[DFT (r2SCAN)] tetragonal zircon VBiO4 (space group I4_1/amd, no. 141): αV/3 (300 K) = 8.364 ×10⁻⁶ K⁻¹, basal-plane linear expansion coefficient α⊥ at 300 K = 5.775 ×10⁻⁶ K⁻¹, linear thermal expansion coefficient parallel to the c axis at 300 K = 13.54 ×10⁻⁶ K⁻¹, overall Grueneisen parameter (T = 300 K) = 1.375, CP(T = 300 K) = 116.70 J/(mol K), S(298.15 K) = 143.10 J/(mol K) [observed: VBiO4 (monoclinic, C2/c): linear thermal expansion coefficient = 4.664 10⁻⁶/K (ceramic, 298 to 508 K, dilatometry)]
[DFT (r2SCAN)] sulvanite-type VCu3Te4: αV/3 (300 K) = 12.46 ×10⁻⁶ K⁻¹, overall Grueneisen parameter (T = 300 K) = 0.821, CP(T = 300 K) = 191.60 J/(mol K), S(298.15 K) = 305.60 J/(mol K)
[DFT-PBEsol] GaIn2Ag3O6 (space group C2/m, no. 12): αV/3 (300 K) = 7.043 ×10⁻⁶ K⁻¹, overall Grueneisen parameter (T = 300 K) = 1.086, CP(T = 300 K) = 247.0 J/(mol K), S(298.15 K) = 303.0 J/(mol K)
[PET-OMAD-S (machine-learned potential)] cubic SrF2 (space group Fm-3m): αV/3 (300 K) = 18.76 ×10⁻⁶ K⁻¹, overall Grueneisen parameter (T = 300 K) = 1.747, CP(T = 300 K) = 70.14 J/(mol K), S(298.15 K) = 82.71 J/(mol K) [observed: linear thermal expansion coefficient = 18.04 10⁻⁶/K (CaF2 structure, 298 K, X-ray camera), Grüneisen parameter = 1.62 (fluorite, thermal expansion data), heat capacity = 69.9 J/(mol K) (polycrystal, cast), standard entropy = 82.13 J/(mol K) (298 K)]
[DFT (r2SCAN)] Mg4Se7O (space group R3): αV/3 (300 K) = 12.90 ×10⁻⁶ K⁻¹, overall Grueneisen parameter (T = 300 K) = 1.163, CP(T = 300 K) = 278.9 J/(mol K), S(298.15 K) = 387.8 J/(mol K)
[PET-OMAD-S (machine-learned potential)] SnPt3O8 (space group C2/m): αV/3 (300 K) = 7.131 ×10⁻⁶ K⁻¹, overall Grueneisen parameter (T = 300 K) = 1.556, CP(T = 300 K) = 219.8 J/(mol K), S(298.15 K) = 212.6 J/(mol K)
[DFT-PBEsol] TiPtSi (space group F-43m): αV/3 (300 K) = 6.323 ×10⁻⁶ K⁻¹, overall Grueneisen parameter (T = 300 K) = 1.543, CP(T = 300 K) = 67.14 J/(mol K), S(298.15 K) = 78.21 J/(mol K)
[DFT-PBEsol] Pd2SrAs2 (space group Fmmm, no. 69): αV/3 (300 K) = 16.41 ×10⁻⁶ K⁻¹, overall Grueneisen parameter (T = 300 K) = 2.172, CP(T = 300 K) = 125.85 J/(mol K), S(298.15 K) = 206.85 J/(mol K) [observed: Pd2SrAs2 (I4/mmm): heat capacity = 124 J/(mol K) (300 K, relaxation calorimetry)]
[PET-OMAD-S (machine-learned potential)] Mg2Si2As3P (space group C2): αV/3 (300 K) = 11.78 ×10⁻⁶ K⁻¹, overall Grueneisen parameter (T = 300 K) = 1.360, CP(T = 300 K) = 178.16 J/(mol K), S(298.15 K) = 228.56 J/(mol K)
[DFT-PBEsol] ordered CuGaTe0.5Se1.5 (space group C2, no. 5): αV/3 (300 K) = 7.927 ×10⁻⁶ K⁻¹, overall Grueneisen parameter (T = 300 K) = 0.910, CP(T = 300 K) = 95.48 J/(mol K), S(298.15 K) = 149.44 J/(mol K)
[DFT (r2SCAN)] IrF3 (space group R-3c, no. 167): αV/3 (300 K) = 10.46 ×10⁻⁶ K⁻¹, overall Grueneisen parameter (T = 300 K) = 0.781, CP(T = 300 K) = 80.00 J/(mol K), S(298.15 K) = 87.08 J/(mol K)
[DFT-PBEsol] CaCdF4 (space group P4/mmm): αV/3 (300 K) = 17.96 ×10⁻⁶ K⁻¹, overall Grueneisen parameter (T = 300 K) = 1.897, CP(T = 300 K) = 137.16 J/(mol K), S(298.15 K) = 152.70 J/(mol K)